Simulation summary

c-boron nitride, -3% uniaxial strain along [110]; PBEsol; E(ε) − E(0): 15.99 meV/atom; uniaxial stress (+ tensile, − compressive): -29.68 GPa
NaGeH(OH) (No. 166); a fit to the RPA's screening (on r2SCAN's bands); range-separation parameter: 1.08 Å⁻¹
wurtzite zinc sulfide; HSE06; theoretical electronic band gap: 3.6 eV; vs lab value: band gap 3.91 eV (2H, 2 K, gap at Gamma)
GaBAs2 (No. 160), +2.4% biaxial strain in the (0001) plane; PBE0@PBE; theoretical minimum direct band gap: 1.460 eV
rock-salt sodium iodide, at 0.5 GPa; PBEsol (remark: without LO-TO splitting); highest-frequency Γ mode without LO–TO splitting: 131 cm⁻¹; vs lab value: NaI (Fm-3m): highest zone-centre phonon 115 cm⁻¹ (film, far-infrared transmission)
Li4ZnTeO6 (C2); r2SCAN; ρ_calc: 4.72 g/cm^3; decomposition energy ΔE_d (compound minus competing phases): -9 meV/atom; cohesive energy of the solid: 4.13 eV/atom
TlInO2 (No. 46); r2SCAN+rVV10; total magnetic moment per atom: 0.0 Bohr magnetons per atom
Sr2Mn3Sb2O2 (No. 139); r2SCAN; total magnetic moment per atom: 0.0 Bohr magnetons per atom